DFT results

Mg2ZnN2 [I4/mmm] was studied in PBEsol, where its minimum optical phonon frequency ω_min at the Γ point (imaginary modes negative) equals 161.0 cm⁻¹.
Within MACE-MPA-0 (machine-learned potential), ordered Ba0.5Sr0.5GeO3 [#225] is found to have a minimum optical phonon frequency ω_min at the Γ point (imaginary modes negative) of 95.36 cm⁻¹.
Within r2SCAN, ordered Ge0.5Sn0.5S0.75Se0.25 [#160] (+2.25% shear strain between [1-100] and [0001]) (remark: doubtful: it relaxed to a cell whose proportions differ from the given one's by over 8%) is found to have a minimum optical phonon frequency ω_min at the Γ point (imaginary modes negative) of 37.51 cm⁻¹.
the cesium palladium selenide Cs2PdSe2 [#71] was studied in r2SCAN, where its minimum optical phonon frequency ω_min at the Γ point (imaginary modes negative) equals 41.62 cm⁻¹, its relative permittivity εr (electronic contribution, averaged over directions) equals 5.800 and its orientationally averaged refractive index in the long-wavelength limit equals 2.408.
Within HSE06, Lu2O2Te [#164] (-1% biaxial strain in the (10-10) plane) is found to have a minimum optical phonon frequency ω_min at the Γ point (imaginary modes negative) of 100.3 cm⁻¹.
Mg2Cd2HgTe5 [R3m] (-3.6% biaxial strain in the (0001) plane) was studied in PET-OMat-S (machine-learned potential), where its minimum optical phonon frequency ω_min at the Γ point (imaginary modes negative) equals 17.75 cm⁻¹.
LuTaO4 (lutetium orthotantalate) [#36] was studied in PBEsol, where its minimum optical phonon frequency ω_min at the Γ point (imaginary modes negative) equals 62.75 cm⁻¹, its relative permittivity εr (electronic contribution, averaged over directions) equals 4.868 and its orientationally averaged refractive index in the long-wavelength limit equals 2.206. In the lab, LuTaO4 (M'-type fergusonite, P2/a, P2/c) shows an electronic permittivity of 4.18 (ceramic, 300 K, infrared reflectivity fit).
Within PBEsol, intermetallic Ir6CoGa5 [#71] is found to have a minimum optical phonon frequency ω_min at the Γ point (imaginary modes negative) of 77.03 cm⁻¹.
ordered Hf0.5Zr0.5RhSb [#160] was studied in PBEsol, where its minimum optical phonon frequency ω_min at the Γ point (imaginary modes negative) equals 97.94 cm⁻¹, its relative permittivity εr (electronic contribution, averaged over directions) equals 15.97 and its orientationally averaged refractive index in the long-wavelength limit equals 3.997.
Within PBEsol, ordered AlP0.5As0.25Sb0.25 [#160] (at 4 GPa) is found to have a minimum optical phonon frequency ω_min at the Γ point (imaginary modes negative) of 42.48 cm⁻¹, a lattice thermal conductivity at room temperature, averaged over x, y and z of 16.43 W/(m K), a lattice thermal conductivity κ⊥ (normal to c) at room temperature of 20.94 W/(m K) and an average lattice thermal conductivity of the isotopically pure crystal at room temperature of 16.52 W/(m K).
Within HSE06, the indium gallium aluminum phosphide InGa2Al3P6 [#156] is found to have a minimum optical phonon frequency ω_min at the Γ point (imaginary modes negative) of 45.40 cm⁻¹.
Mg5CdS2Se4 [P1] was studied in r2SCAN, where its minimum optical phonon frequency ω_min at the Γ point (imaginary modes negative) equals 53.57 cm⁻¹.
the tin lead germanide SnPbGe2 [#26] (-0.8% biaxial strain in the (001) plane) was studied in PBEsol, where its minimum optical phonon frequency ω_min at the Γ point (imaginary modes negative) equals 23.94 cm⁻¹.
Within HSE06+D3(BJ), the hafnium telluride Hf3Te2 [#139] is found to have a minimum optical phonon frequency ω_min at the Γ point (imaginary modes negative) of 70.39 cm⁻¹.
the scandium germanide Sc2Ge [#194] was studied in HSE06, where its minimum optical phonon frequency ω_min at the Γ point (imaginary modes negative) equals 123.3 cm⁻¹.
Within HSE06, GeS2 (germanium disulphide) [#122] (+2.4% biaxial strain in the (110) plane, other dimensions held) is found to have a minimum optical phonon frequency ω_min at the Γ point (imaginary modes negative) of 90.67 cm⁻¹.
Within rigid-ion Morse (force field), the barium tin oxide Ba2Sn3O8 [#12] (+0.75% biaxial strain in the (001) plane) is found to have a minimum optical phonon frequency ω_min at the Γ point (imaginary modes negative) of 82.18 cm⁻¹.
Within r2SCAN, SrCaN4 [C2] is found to have a minimum optical phonon frequency ω_min at the Γ point (imaginary modes negative) of 142.5 cm⁻¹.
intermetallic La6Zn4AlSn [#139] was studied in SevenNet-l3i5 (machine-learned potential), where its minimum optical phonon frequency ω_min at the Γ point (imaginary modes negative) equals 47.07 cm⁻¹.
the niobium tungsten silicide Nb2WSi6 [#21] (on the lattice of V2WSi6) was studied in PET-MAD-S 1.6 (machine-learned potential), where its minimum optical phonon frequency ω_min at the Γ point (imaginary modes negative) equals 180.2 cm⁻¹.
Within r2SCAN, Ba3FeBi2O9 [P-3m1] (remark: doubtful: two programs disagree under PBEsol) is found to have a minimum optical phonon frequency ω_min at the Γ point (imaginary modes negative) of 73.36 cm⁻¹.
CuGeP2 [#122] was studied in MACE-MPA-0 (machine-learned potential), where its minimum optical phonon frequency ω_min at the Γ point (imaginary modes negative) equals 80.50 cm⁻¹.
the lutetium gallium oxide LuGaO3 [#167] was studied in PBEsol, where its minimum optical phonon frequency ω_min at the Γ point (imaginary modes negative) equals -145.0 cm⁻¹, its relative permittivity εr (electronic contribution, averaged over directions) equals 4.668, its orientationally averaged refractive index in the long-wavelength limit equals 2.160 and its Δn (ne − no) equals -0.068.
Within r2SCAN, Br6CsGeSb [#149] (on the lattice of CsSnSbBr6) is found to have a minimum optical phonon frequency ω_min at the Γ point (imaginary modes negative) of -81.60 cm⁻¹, a relative permittivity εr (electronic contribution, averaged over directions) of 3.537 and an orientationally averaged refractive index in the long-wavelength limit of 1.881.
Within PBEsol, intermetallic IrRhPt10 [#139] (+3% biaxial strain in the (001) plane) is found to have a minimum optical phonon frequency ω_min at the Γ point (imaginary modes negative) of 59.47 cm⁻¹.
Ca2Pt2Sn [Immm] was studied in PBEsol, where its minimum optical phonon frequency ω_min at the Γ point (imaginary modes negative) equals 71.62 cm⁻¹, its λe-ph equals 0.398 and its electronic mean free path at room temperature equals 7.615 nm.
Within optB88-vdW, NiAs-type ScTe [P63/mmc] is found to have a minimum optical phonon frequency ω_min at the Γ point (imaginary modes negative) of 116.3 cm⁻¹.
Within PET-OMat-S (machine-learned potential), intermetallic MoFe5 [#12] is found to have a minimum optical phonon frequency ω_min at the Γ point (imaginary modes negative) of 160.2 cm⁻¹.
Within PBEsol, HfTiGe4 [Amm2] (+2.4% biaxial strain in the (001) plane) is found to have a minimum optical phonon frequency ω_min at the Γ point (imaginary modes negative) of 87.05 cm⁻¹.
the magnesium copper indium sulfide MgCu2In2S5 [#8] (+3% biaxial strain in the (010) plane) was studied in r2SCAN, where its minimum optical phonon frequency ω_min at the Γ point (imaginary modes negative) equals 49.92 cm⁻¹.
Within r2SCAN+D3(BJ)-ATM, LuNbO4 (lutetium orthoniobate) [#125] is found to have a minimum optical phonon frequency ω_min at the Γ point (imaginary modes negative) of 90.95 cm⁻¹, a relative permittivity εr (electronic contribution, averaged over directions) of 4.741, an orientationally averaged refractive index in the long-wavelength limit of 2.177 and a Δn (ne − no) of 0.061.